{"compound": "LaLu5Bi2O6", "space_group": "Cm", "method": "DFT (PBEsol)", "average DOS within approximately ±0.4 eV of the Fermi level [states/eV per atom]": 0.239, "max. Γ phonon freq. (computed cell) [cm⁻¹]": 530.9}
{"compound": "trigonal RbLiMoO4", "space_group": "P31c", "system": "under biaxial strain of +1% in the (0001) plane, other dimensions fixed", "method": "r2SCAN meta-GGA", "remark": "doubtful", "electron effective mass m* [m₀]": 4.40}
{"compound": "tetragonal La2Ir4GeSb3", "space_group": "P-4m2", "method": "r2SCAN meta-GGA", "remark": "metallic, and in good metals electrons carry most of the heat", "ratio of bulk to shear moduli (K/G)": 3.22, "longitudinal speed of sound [km/s]": 4.22, "transverse acoustic velocity [km/s]": 1.98, "average sound velocity [km/s]": 2.22, "Debye temperature TD [K]": 240, "amorphous limit of the lattice thermal conductivity [W/m·K]": 0.60}
{"compound": "A-site-ordered BaYMn2O6", "space_group": "C2/m", "method": "r²SCAN+U", "calculated band gap in the semiconducting spin channel [eV]": 3.33}
{"compound": "film of Gd2BiO2(001) on BaNb2O6(021)", "method": "r²SCAN+rVV10", "remark": "this method failed a lab check: work of separation", "work per unit area to separate the interface into two free surfaces [J/m²]": 1.07}
{"compound": "monoclinic TiSn7O16", "space_group": "C2", "method": "r²SCAN+rVV10", "modulus of rigidity [GPa]": 92, "elastic modulus (E) [GPa]": 240}
{"compound": "Cs2AgBiCl6 double perovskite", "space_group": "Fm-3m", "method": "r2SCAN meta-GGA", "average volume per atom [Å³ per atom]": 31.6, "experiment": "volume = 31.43 Å³/atom (293 K, diffraction)"}
{"compound": "monoclinic Al(SO4)(OH)", "space_group": "C2/c", "system": "holes", "method": "HSE06 + spin-orbit coupling", "thermopower at 900 K for a doping level of 1e+18 cm⁻³ [μV/K]": 814, "thermopower at 900 K for a doping level of 1e+19 cm⁻³ [μV/K]": 615, "thermopower at 900 K for a doping level of 1e+20 cm⁻³ [μV/K]": 417, "thermopower at 900 K for a doping level of 1e+21 cm⁻³ [μV/K]": 219}
{"compound": "chalcopyrite-type BeSiP2", "system": "T = 300 K", "method": "r2SCAN meta-GGA", "lattice thermal conductivity [W/m·K]": 130, "isotopically pure κph [W/m·K]": 130, "phonon thermal conductivity for a grain size of 100 nm [W/m·K]": 31, "lattice contribution to the thermal diffusivity [mm²/s]": 68, "ρc_v [MJ/(m³ K)]": 1.86, "heat-capacity-weighted phonon–phonon linewidth in per cent of frequency": 0.24}
{"compound": "Pd5CuP", "space_group": "P4/mmm", "method": "HSE06 hybrid DFT", "average DOS within approximately ±0.2 eV of the Fermi level [states/eV per atom]": 0.289}
{"compound": "monoclinic La5O2NS4", "space_group": "C2/m", "system": "C incorporated on the O sublattice, Wyckoff 4i, at 0.5 0 0.09 in direct coordinates", "method": "HSE06 hybrid DFT", "(+2/+3) CTL above the VBM [eV]": 0.47, "(+2/+3) CTL below the CBM [eV]": 1.81, "(0/+2) CTL above the VBM [eV]": 1.16, "(0/+2) CTL below the CBM [eV]": 1.11, "(-1/0) CTL above the VBM [eV]": 1.27, "(-1/0) CTL below the CBM [eV]": 1.01}
{"compound": "Cd2Sn2SbAs3", "space_group": "C2", "method": "r²SCAN + spin-orbit coupling", "remark": "The undoped crystal's own electrons and holes change the coefficient by 10 μV/K or more up to 10¹⁹ per cm³ at 300 K, up to 10¹⁹ at 600 K and up to 10²⁰ at 900 K, and the second set's often at heavier doping and lower temperature too. Those values, of which some even have their sign reversed, hang on the gap, and on giving electrons and holes the same relaxation time. r2SCAN usually makes a gap too narrow. HSE06 gives these bands a gap of 0.11 eV", "undoped electrical conductivity over relaxation time along the third principal axis at room temperature [×10¹⁸ per Ω m s]": 0.32, "undoped electrical conductivity over relaxation time along the third principal axis at 600 K [×10¹⁸ per Ω m s]": 1.0, "undoped electrical conductivity over relaxation time along the third principal axis at 900 K [×10¹⁸ per Ω m s]": 1.9}